Formula; Symmetry; System; Theory; Result; experimental value
CsCrH2F2; R3m; -; r2SCAN+rVV10; "crystallographic density D_x 3.31 g/cc; energy above the convex hull of competing phases 111 meV atom⁻¹; cohesive energy E_c 3.48 eV atom⁻¹"; -
MoPo2Se2; P-6m2, no. 187; -; r2SCAN+rVV10, from the Fermi surface; ⟨ħω_p⟩ 6.43 eV; -
Ga4NAs3; P-43m, no. 215; -; PBEsol; incompressibility 84 GPa; -
half-Heusler CuCdSb; -; -; linear response in PBEsol; electron-phonon mass enhancement parameter λ 0.33; -
rock salt ZrN; Fm-3m, no. 225; -; r2SCAN; volume per atom 12.1 Å³/atom; volume 11.99 Å³/atom (diffraction)
intermetallic RaBa; Pm-3m, no. 221; -; PBEsol with the coupling to phonons; Sommerfeld constant γ 6.77 mJ/(mol K²); -
AlBPSb; P3m1, no. 156; +1.6% uniaxial strain along [0001]; PBE0; computed energy gap 1.89 eV; -
indium iodide (InI); Cmcm, no. 63; (100)-oriented surface, 4.7 Å film; PBE0@PBE; surface electron affinity (EA) 2.77 eV; -
Y2BiO2; I4/mmm; -; r2SCAN+rVV10; "crystallographic density D_x 6.98 g/cc; energy above the convex hull of competing phases -71 meV atom⁻¹; cohesive energy E_c 6.38 eV atom⁻¹; electronic density of states at the Fermi level N(E_F) 0.12 per eV per atom"; -
potassium calcium zirconium selenide (K2CaZrSe4); C2/c, no. 15; -; r2SCAN+rVV10; computed energy gap 1.95 eV; -
K2MgH4; I4/mmm; -; r2SCAN+rVV10; E_form -0.38 eV atom⁻¹; -
2H-AlN; -; -0.5% biaxial strain in the (0001) plane; PBEsol; "polycrystalline shear wave velocity 6.054 km/s; θ_D from elastic constants 917.4 K"; unstrained AlN (P63mc): transverse speed of sound 6.396 km/s (single crystal, average of measured single-crystal elastic constants), Debye temperature 950 K